First-principles data

Ca2Al2O5 [Ima2]; DFT-r2SCAN; isochoric specific heat at 298 K 0.760 J/(g K)
Y2FeIr4Si3 [P-4m2]; DFT-r2SCAN; resistivity times mean free path along worst axis 42.9 ×10⁻¹⁶ Ω m²
triclinic Sr3Mg3Sn2O [P1]; MS-PBEl (remark: doubtful: it includes the strain energy of another functional's geometry); energy of mixing from Sr6Sn2O and Mg6Sn2O in the P-3m1 structure -21.89 meV/atom
NbMnNi2 [P4/mmm]; DFT-r2SCAN; resistivity times mean free path along worst axis 16.2 ×10⁻¹⁶ Ω m²; spin polarisation of current -51 %
monoclinic Sr2Ca2Mg2AsP3 [Cm]; DFT (LDA); calculated band gap 0.76 eV
monolayer GaS in contact with Re(0001); r2SCAN+rVV10 with HSE06 band edges (remark: this method failed a lab check: a barrier's change between two contacts, against spectra); electron barrier 0.755 eV; hole barrier 2.52 eV
tetragonal CaLa2MgFe [P4/mmm]; DFT-r2SCAN; nearest neighbours (La–Fe) 2.69 Å; nearest neighbours (Mg–Fe) 2.70 Å; nearest neighbours (Ca–Mg) 3.80 Å
orthorhombic PtGa2Al [Cmcm]; DFT-r2SCAN; interband ε2 (0.5 eV) 27; interband ε2 (0.75 eV) 28; interband ε2 (1 eV) 28; interband ε2 (1.25 eV) 23; interband ε2 (1.5 eV) 24; interband ε2 (2 eV) 28
monoclinic C12H8CuI2N2O4 [P2_1/c]; r2SCAN+rVV10; hole mass (at 3° from the normal to the bc plane) 12 m_e; hole mass (at 3° from c) 36 m_e
monoclinic zinc selenite [P2_1/c]; DFT-r2SCAN; mean Bader charge (Zn) 1.41 e; mean Bader charge (Se) 2.06 e; mean Bader charge (O) -1.16 e
orthorhombic RbCuHfTeS2 [Cmcm]; r2SCAN+rVV10; field gradient Vzz (Te) -4.76 ×10²¹ V/m²; field gradient's asymmetry (Te) 0.71; field gradient Vzz (S) 3.29 ×10²¹ V/m²; field gradient's asymmetry (S) 0.90; quadrupole coupling size (S) 5.52 MHz; highest NQR line (S) 3.11 MHz
cubic LaMn4P12 [Im-3]; DFT-r2SCAN; calculated band gap 0.00 eV
orthorhombic FeNiCuGe2 [Pmma]; r2SCAN + spin-orbit coupling; orbital moments (spins along c, Ni) 0.010 μB
orthorhombic SrIrPdAl5 [Imm2]; DFT-r2SCAN; quadrupole coupling size (Pd) 21.3 MHz; highest NQR line (Pd) 6.35 MHz
CH6ClNO [Pbcm]; r2SCAN+rVV10; energy above hull 302 meV/atom; cohesive energy 3.51 eV/atom; density 1.43 g/cm³
hexagonal BaSrCu2 [P-6m2]; r2SCAN+rVV10; volume 32.6 Å³/atom
ScZn4 [I4/mmm]; DFT-r2SCAN; states at the Fermi level per eV per atom of its element (Sc 3d) 1.20; states at the Fermi level per eV per atom of its element (Zn 3d) 0.009
orthorhombic PbSi7C2Ge6 [Imm2], +1.6% uniaxial strain along [001], other dimensions held; MACE-MPA-0 (machine-learned potential); lowest optical phonon at the zone centre (negative if imaginary) 38.03 cm⁻¹
spodumene (LiAlSi2O6); revPBE; volume 10.3 Å³/atom; vs observed: volume 9.71 Å³/atom (293 K, diffraction)
tetragonal TiVZn4 [P4/mmm], (110) slab, 5.8 Å film; PBEsol+DMFT; largest lasting moment of a d shell in the paramagnet 0.930 μB; largest instantaneous moment of a d shell 2.253 μB; mass enhancement of the quasiparticles 1.625
Ca2Fe2O5 [Fmmm]; DFT-HSE06; sizes of the largest moments within atomic spheres (Fe) 3.93 μB; sizes of the largest moments within atomic spheres (O) 0.12 μB; vs observed: Ca2Fe2O5 (Pnma): ordered moment 4.5 μB (for Fe, 4.2 K)
cubic MgRhPdGe [F-43m]; DFT-r2SCAN; colour CIELAB (L*) 67; colour CIELAB (a*) 1; colour CIELAB (b*) 2; colour CIELAB (C*) 2
hexagonal Ti2AuN [P6_3/mmc]; DFT-r2SCAN; states at the Fermi level per eV per atom of its element (Ti 3d) 0.55; states at the Fermi level per eV per atom of its element (Au 5d) 0.13; states at the Fermi level per eV per atom of its element (N 2p) 0.038
trigonal Ag2InGaO4 [P-3m1]; DFT-r2SCAN; formation energy -1.28 eV/atom